DFT results

Task: estimate the r2SCAN meta-GGA result for Sr2Rh3Mg in R-3m.
Answer: calculated band gap 0.0 eV

Q: What does r2SCAN+rVV10 give for SiSe2(100) covered by SnSe2(0001)?
A: The work of separation is 0.126 J/m², the shortest distance across is 3.60 Å and the interface dipole is 0.106 eV.

Task: estimate the r2SCAN meta-GGA result for Li2ScHfPd2In2 in P-4m2.
Answer: states at the Fermi level per eV per atom of its element (Sc 3d) 1.25, states at the Fermi level per eV per atom of its element (Hf 5d) 1.06, states at the Fermi level per eV per atom of its element (Pd 4d) 0.14, states at the Fermi level per eV per atom of its element (In 5s) 0.010 and states at the Fermi level per eV per atom of its element (In 5p) 0.45

Task: estimate the DFT (PBEsol) result for wurtzite BeO in P63mc (+3.6% uniaxial strain along [1-100]).
Answer: volume 7 Å³ per atom
In experiments on unstrained BeO (P63mc), the volume is 6.90 Å³/atom (diffraction).

Task: estimate the MACE-MPA-0 (machine-learned potential) result for Zr2Co2Ni in Immm (-1.6% isotropic strain within the (001) plane).
Answer: volume 15 Å³ per atom

Q: What does r2SCAN+rVV10 give for MnGeSe3 in P21/m?
A: The states at the Fermi level is 0.41 per eV per atom.

Task: estimate the r2SCAN meta-GGA result for NaMg3(HPO4)2(PO4) in C2/c.
Answer: field gradient Vzz (Na) 1.23 ×10²¹ V/m², field gradient's asymmetry (Na) 0.98, quadrupole coupling size (Na) 3.09 MHz, highest NQR line (Na) 1.78 MHz, field gradient Vzz (H) 1.49 ×10²¹ V/m² and field gradient's asymmetry (H) 0.32

Task: estimate the PET-MAD-S 1.6 (machine-learned potential) result for MoPd7 in I4/mmm (-2.25% isotropic strain within the (100) plane).
Answer: volume 15 Å³ per atom

Q: What does r2SCAN+rVV10 give for KIn2UCl8 in P2/m?
A: The sizes of spin moments (with spin-orbit coupling, U) is 1.06 μB and the net spin moment (with spin-orbit coupling) is 0.93 μB per formula unit.

Q: What does r2SCAN meta-GGA give for N incorporated on the O sublattice complexed with Ga incorporated on the In sublattice (NO–GaIn) in bixbyite indium(III) oxide (remark: the host may rearrange around Ga_In–N_O(+4))?
A: The binding energy (positive if they attract) (Ga_In(0) + N_O(+4) → Ga_In–N_O(+4)) is 0.43 eV.

Q: What does MACE-MPA-0 (machine-learned potential) give for Ba2AuAl2 in R-3m?
A: The lowest optical phonon at the zone centre (negative if imaginary) is 30.82 cm⁻¹.

Task: estimate the r2SCAN meta-GGA result for CaPtInSn in C2/m.
Answer: electrons per atom (filled shells, Pt 5d) 9.1, band centre from the Fermi level (filled shells, Pt 5d) -3.57 eV, electrons per atom (filled shells, In 5s) 1.2, band centre from the Fermi level (filled shells, In 5s) -5.90 eV, electrons per atom (filled shells, In 5p) 2.4 and band centre from the Fermi level (filled shells, In 5p) -2.99 eV

Q: What does r2SCAN meta-GGA give for ScZr6Fe2 in C2/m?
A: The nearest neighbours (Zr–Fe) is 2.64 Å and the nearest neighbours (Sc–Fe) is 3.03 Å.

Task: estimate the HSE06 hybrid DFT result for Ce(IO3)4 in P4_2/n.
Answer: calculated least direct gap 3.13 eV, calculated band gap with spin-orbit coupling 3.00 eV and calculated least direct gap with spin-orbit coupling 3.00 eV

Task: estimate the r2SCAN meta-GGA result for NbNiRuPt in Pmmm.
Answer: mean interband ε2 from 800 to 2500 nm 40

Task: estimate the r2SCAN with HSE06 band edges result for La incorporated on the Sr sublattice (LaSr) in Sr2CoTaO6 in Fm-3m (at the allowed chemical potentials that minimize its formation energy) (remark: further charges may be stable).
Answer: formation energy with Fermi level at valence band top (charge +1) -2.62 eV and formation energy with Fermi level at valence band top (charge 0) 0.95 eV

Task: estimate the r2SCAN+rVV10 and r2SCAN result for Zn2Sn2As3P in C2.
Answer: electron Frohlich coupling 0.050, electron polaron binding 1.6 meV, electron polaron mass 0.045 m_e, hole Frohlich coupling 0.139, hole polaron binding 4.6 meV and mean longitudinal polar phonon 33 meV

Task: estimate the r2SCAN+rVV10 result for Ag3AsS4(010) covered by TiAlN2(001) [rock salt (100)].
Answer: shortest distance across 2.30 Å and interface dipole -3.02 eV

Q: What does PET-MAD-S 1.6 (machine-learned potential) give for Au2SiS3 in Cc?
A: The volume is 22 Å³ per atom.

Q: What does HSE06 hybrid DFT give for the (011) surface of β-barium orthotitanate (O termination above O and Ba, from the bulk band edges)?
A: The surface electron affinity is 0.0 eV.

Task: estimate the HSE06 hybrid DFT result for InB3Sb2As2 in Amm2 (remark: without LO-TO splitting).
Answer: top optical phonon 635 cm⁻¹

Task: estimate the r2SCAN+U result for FeP2O7 in P-1.
Answer: mean Bader basin volume (Fe) 7.6 Å³, mean Bader basin volume (P) 2.8 Å³ and mean Bader basin volume (O) 15.4 Å³

Q: What does r2SCAN meta-GGA give for KHBr2 in C2/c?
A: The energy of formation is -1.2 eV per atom.

Task: estimate the r2SCAN meta-GGA result for TaCrB in Pnma.
Answer: shear modulus 194 GPa, Young's modulus 476 GPa, Poisson ratio 0.23, density 11.9 g/cm³, hydrostatic bulk modulus 292 GPa and universal anisotropy index 0.22